As measured, CdSe (P63mc) has a thermal conductivity of 9 W/(m K) (295 K). Within PBEsol, zinc-blende CdSe (F-43m) is found to have a lattice thermal conductivity at 300 K, averaged over x, y and z of 8.693 W/mK and a mean κ_lat of the monoisotopic crystal at T = 300 K of 8.996 W/mK.

Al3PSb2 (I-4m2) ([001], [100] shear strain component = +3.38%) was studied in PET-MAD-S 1.6+D3(BJ) (machine-learned potential), where its lattice thermal conductivity at 300 K, averaged over x, y and z equals 27.78 W/mK, its phonon thermal conductivity perpendicular to the c-axis at 300 K equals 30.86 W/mK and its mean κ_lat of the monoisotopic crystal at T = 300 K equals 28.29 W/mK.

rock-salt MgS was studied in PBEsol, where its lattice thermal conductivity at 300 K, averaged over x, y and z equals 18.09 W/mK and its mean κ_lat of the monoisotopic crystal at T = 300 K equals 19.02 W/mK.

MgBe2N2 (P-3m1) (external pressure of 3 GPa) was studied in PET-MAD-S 1.6 (machine-learned potential), where its lattice thermal conductivity at 300 K, averaged over x, y and z equals 41.94 W/mK, its phonon thermal conductivity perpendicular to the c-axis at 300 K equals 48.36 W/mK, its κL along the c axis at 300 K equals 29.09 W/mK and its mean κ_lat of the monoisotopic crystal at T = 300 K equals 44.23 W/mK.

Within PET-OMAD-S (machine-learned potential), rock-salt SrS (Fm-3m) (+3.6% uniaxial strain along [111]) is found to have a lattice thermal conductivity at 300 K, averaged over x, y and z of 9.328 W/mK, a phonon thermal conductivity perpendicular to the c-axis at 300 K of 9.287 W/mK, a κL along the c axis at 300 K of 9.411 W/mK and a mean κ_lat of the monoisotopic crystal at T = 300 K of 9.381 W/mK.

In the lab, unstrained SiO2 (P42/mnm) shows a thermal conductivity of 80 W/(m K) (single crystal, 295 K, time-domain thermoreflectance). Within PET-MAD-S 1.6 (machine-learned potential), stishovite (SiO2) (P42/mnm) (-1% uniaxial strain along [110]) is found to have a lattice thermal conductivity at 300 K, averaged over x, y and z of 81.70 W/mK, a phonon thermal conductivity perpendicular to the c-axis at 300 K of 66.98 W/mK, a κL along the c axis at 300 K of 111.1 W/mK and a mean κ_lat of the monoisotopic crystal at T = 300 K of 83.49 W/mK.

As measured, InP (F-43m) has a thermal conductivity of 68 W/(m K) (zincblende, 298 K). zinc-blende InP (F-43m) was studied in PBEsol, where its lattice thermal conductivity at 300 K, averaged over x, y and z equals 64.64 W/mK and its mean κ_lat of the monoisotopic crystal at T = 300 K equals 65.35 W/mK.

In experiments on GaP (F-43m), the thermal conductivity is 0.77 W/(cm K) (300 K, n-type). zinc-blende GaP (F-43m) (at 0.5 GPa) was studied in PET-MAD-S 1.6 (machine-learned potential), where its lattice thermal conductivity at 300 K, averaged over x, y and z equals 100.4 W/mK and its mean κ_lat of the monoisotopic crystal at T = 300 K equals 110.5 W/mK.